DFT results

| Compound | Symmetry | System | measured | Method | Remark | Result |
|---|---|---|---|---|---|---|
| Ca2Pb | Fm-3m | - | - | DFT-PBEsol | - | density 4.471 g/cm³; mean distance to the nearest neighbour 3.260 Å; lattice constant a 7.530 Å; mean distance from the Ca site to its 4 nearest neighbours 3.260 Å |
| willemite-II Si3N4 | - | P = 20 GPa | Si3N4 (amorphous) at ambient pressure: band gap 5.0 eV (approximate value) | DFT-PBEsol | - | theoretical band gap 4.0 eV |
| ordered Ba0.2Sr0.8O | I4/m, No. 87 | - | - | DFT (r2SCAN) | - | formation energy -2.9 eV per atom |
| Sc4Rh7Si6 | I4/mmm, No. 139 | - | - | DFT (r2SCAN) | - | density 6.62 g/cm³; energy above competing phases 69 meV/atom; cohesive energy 5.88 eV/atom; states at Fermi level 0.44 per eV per atom |
| anatase-type SnO2 | - | - | SnO2 (rutile, P42/mnm): electron mobility 250 cm²/(V s), electron mobility 240 cm²/(V s) (highest reported, undoped) | PBEsol on HSE06 bands + SOC | - | electron mobility at 300 K (mean over directions) 310.1 cm²/(V s); electron mobility at 300 K (in the basal plane) 281.5 cm²/(V s); electron mobility at 300 K (along c) 367.4 cm²/(V s) |
| KCaOsO4 | P4/nmm | - | - | DFT (r2SCAN) | - | density 5.82 g/cm³; energy above competing phases 38 meV/atom; cohesive energy 5.16 eV/atom |
| WReTe2 | P-6, No. 174 | - | - | r2SCAN+rVV10 | the magnetic order is undecided | net magnetic moment 0.1 μB per atom |
| Be2VO3F3 | C2 | - | - | DFT (r2SCAN) | - | density 2.57 g/cm³; energy above competing phases 10 meV/atom; cohesive energy 5.64 eV/atom |
| CaGaN | P4/nmm | - | volume 16.05 Å³/atom (diffraction) | BLYP | - | volume 17 Å³ per atom |
| HfNbCN | P3m1, No. 156 | - | - | DFT-PBEsol | - | volume 11 Å³ per atom |
| YTh2 | I4/mmm, No. 139 | - | - | anisotropic Eliashberg theory in PBEsol | - | superconducting temperature by anisotropic Eliashberg theory 1.8 K |
| NaRuO3 | Pnna | double counting: following, kelvin: 600 | - | PBEsol+DMFT at 600 K, paramagnetic | - | paramagnet's gap by DMFT 0.0 eV; mass enhancement by DMFT 1.5; electronic heat capacity coefficient γ by DMFT, per formula unit 5.4 mJ/(mol K²); paramagnet's largest lasting local moment along one axis by DMFT 0.5 μB; largest instantaneous local moment along one axis by DMFT 1.78 μB |
| Rh2AgH2 | I4/mmm | - | - | DFT (r2SCAN) | - | volume 10 Å³ per atom |
| HfMoN2 | P-6m2, No. 187 | - | - | PET-OMAD-S (machine-learned potential) | - | lowest optical phonon at the zone centre (negative if imaginary) 123.5 cm⁻¹ |
| YAlN2 | P3m1, No. 156 | - | - | HSE06@PBE | - | theoretical smallest direct gap 3.581 eV |
| Li3FeSb2 | I-42d, No. 122 | - | - | DFT (r2SCAN) | - | density 4.11 g/cm³; energy above competing phases 101 meV/atom; cohesive energy 2.81 eV/atom |
| VFe2In | Fm-3m, No. 225 | - | - | DFT-PBEsol | - | bulk modulus 216 GPa |
| NbCu2Ir | P4/mmm, No. 123 | cell parameters taken from NbRu2Ir | - | DFT (r2SCAN) | - | density of states within about 0.2 eV of the Fermi level 0.942 states/eV per atom; mean Fermi velocity 3.414 10⁵ m/s; Drude plasma energy (mean over directions) 5.105 eV; Drude plasma energy (in the basal plane) 5.661 eV; Drude plasma energy (along c) 3.753 eV; resistivity times mean free path, ρλ (mean over directions) 7.981 10⁻¹⁶ Ω m² |
| PbGe5Te6 | P3m1 | - | - | r2SCAN+rVV10 | - | density 6.43 g/cm³; energy above competing phases 58 meV/atom; cohesive energy 3.28 eV/atom |
| Ti3Sb | Pm-3n, No. 223 | - | - | DFT-PBE | - | shear modulus 23.7 GPa; Young's modulus 67 GPa |
| HfNbN | P3m1, No. 156 | - | - | DFT (r2SCAN) | - | formation energy -1.2 eV per atom |
| MgCNi3 | Pm-3m, No. 221 | -3.6% equibiaxial strain in (001), other strain components zero | - | PW91 | - | density of states within about 0.2 eV of the Fermi level 0.830 states/eV per atom; energy relative to the unstrained cell 42.49 meV/atom; mean in-plane stress, positive in tension -18.55 GPa |
| Na2Be2O3 | P21/c, No. 14 | - | - | DFT (r2SCAN) | - | theoretical band gap 5.2 eV |
| AcGaO3 | R-3c | - | - | DFT (r2SCAN) | - | formation energy -3.0 eV per atom |
| MgMn6Ge6 | P6/mmm, No. 191 | - | - | DFT-PBE | - | density 7.07 g/cm³; energy above competing phases -11 meV/atom; cohesive energy 3.79 eV/atom; states at Fermi level 0.57 per eV per atom |
| L12 Ni3Sn | Pm-3m | - | - | DFT (LDA) | doubtful: the average over energy may be far from the value at the Fermi level itself, and can even change the other way | density of states within about 0.2 eV of the Fermi level 0.659 states/eV per atom |
| Na2CuP | P63/mmc | - | Na2CuP (Cmcm): volume 20.05 Å³/atom (diffraction) | DFT (r2SCAN) | - | volume 18 Å³ per atom |
| LiTaNb2Se6 | P6322, No. 182 | - | - | r2SCAN+rVV10 | - | formation energy -1.1 eV per atom |
| ordered Cd0.5Zn0.5Te | P-4m2, No. 115 | - | - | DFT-PBEsol | - | volume 31 Å³ per atom |
| Bi in Si(001) at −1% strain under Br at Δμ = −0.45 eV | - | - | - | DFT (r2SCAN) | - | surface energy 0.796 J/m²; clearing potential -1.06 eV; distance to a phase boundary 0.59 eV; segregation energy -2.38 eV |
| Tc2N | Pnnm | no spin | - | DFT-PBE | - | density 9.99 g/cm³; cohesive energy 6.29 eV/atom; states at Fermi level 0.80 per eV per atom |
| NaGeN | P63mc | - | - | DFT-PBE | - | density 4.14 g/cm³; energy above competing phases 30 meV/atom; cohesive energy 3.49 eV/atom |